r2SCAN predicts that the Ba-Pt-Cu-Ga compound BaPtCuGa₅ (Imm2) has a Fermi-level density of states g(EF) in the presence of SOC of 0.34 per eV per atom.
HSE06 predicts that SrPb₂SnTe₄ (strontium lead tin telluride) (P4/mmm) (+1.5% shear strain between [110] and [001]) has an average electron effective mass of 0.15 m0.
r2SCAN+U gives YFeSc₂O₆ (yttrium iron scandium oxide) (Pc) a ΔHf of -3.35 eV/atom.
When Cu3PSe4 (Pmn21) is measured, the volume is 20.45 Å³/atom (diffraction). vdW-DF predicts that copper selenophosphate (I4̄2m) has a volume per atom of 23.5 A^3/atom.
BLYP predicts that cubic disodium tungstate has a computed lowest direct bandgap of 4.96 eV.
r2SCAN predicts that Ge₅Se₄S (C2/m) has a 450 nm reflectance of 71 %, a 550 nm reflectance of 73 %, a 633 nm reflectance of 66 % and a 650 nm reflectance of 65 %.
r2SCAN gives the Ca-Cu-Zn compound Ca₂CuZn (P4/mmm) an electron occupation of the 3d subshell per copper atom of 9.9, a centre of gravity of the occupied Cu 3d states with respect to the Fermi energy of -2.67 eV, an electron occupation of the 3d subshell per zinc atom of 10 and a centre of gravity of the occupied Zn 3d states with respect to the Fermi energy of -7.26 eV.
r2SCAN gives erbium oxysulphide (P3̄m1) (at 600 K) a frequency at which the normalised accumulated lattice thermal conductivity reaches 50% of 70 cm^-1 and a frequency at which the normalised accumulated lattice thermal conductivity reaches 90% of 154 cm^-1.
r2SCAN gives In2AlGaSe4 (C2) a ΔHf of -0.70 eV/atom.
r2SCAN+rVV10 predicts that C₁₀H₁₆BrN₃ (Cc) has an average electron effective mass of 6.30 m0.
HSE06 + SOC predicts that holes in NbNiAs (niobium nickel arsenide) (Pnma) has a Seebeck coefficient at 600 K and a carrier concentration of 1e+18 cm⁻³ of 9 μV K⁻¹, a Seebeck coefficient at 600 K and a carrier concentration of 1e+19 cm⁻³ of 10 μV K⁻¹, a Seebeck coefficient at 600 K and a carrier concentration of 1e+20 cm⁻³ of 17 μV K⁻¹ and a Seebeck coefficient at 600 K and a carrier concentration of 1e+21 cm⁻³ of 51 μV K⁻¹.
PET-MAD-S 1.6 (machine-learned potential) gives the Ti-Pt compound Ti₃Pt₄ (I4/mmm) (+0.8% uniaxial strain along [100]) a lowest zone-center optical phonon frequency (negative if imaginary) of 56.71 cm^-1.